Measured properties

- Cu2CoGeS4 (stannite, I-42m, Z = 2, 300 K): cell volume (experimental) 294 Å³
- Cu3Au (Pm-3m, 4 atoms per cell, diffraction): cell volume (experimental) 52 Å³
- CaFe2P2HO9 (Pbam, Z = 4, diffraction): cell volume (experimental) 659 Å³
- TbIr2Ge2 (P4/nmm, 10 atoms per cell): cell volume (experimental) 176 Å³
- KMoOPO4Cl (tetragonal, P4/nmm, 18 atoms per cell, 293 K, single crystal XRD): cell volume (experimental) 301 Å³
- K2FeCoC6N6 (Fm-3m, 64 atoms per cell, diffraction): cell volume (experimental) 1020 Å³
- N2Se2SCl (Pbca, 48 atoms per cell, 120 K, diffraction): cell volume (experimental) 1020 Å³
- Tl3CrF6 (cubic high-temperature form, Fm-3m, 40 atoms per cell): cell volume (experimental) 724 Å³
- Mg(GaO2)2 (alloy, Fd-3m, Z = 8, X-ray diffraction): cell volume (experimental) 569 Å³
- C5H3O2 (P21/c, Z = 4, 120 K, diffraction): cell volume (experimental) 401 Å³
- Mg (hcp, P63/mmc, 2 atoms per cell, 300 K): cell volume (experimental) 46 Å³
- C6H5O2N2Cl (P-1, 32 atoms per cell, 295 K, diffraction): cell volume (experimental) 354 Å³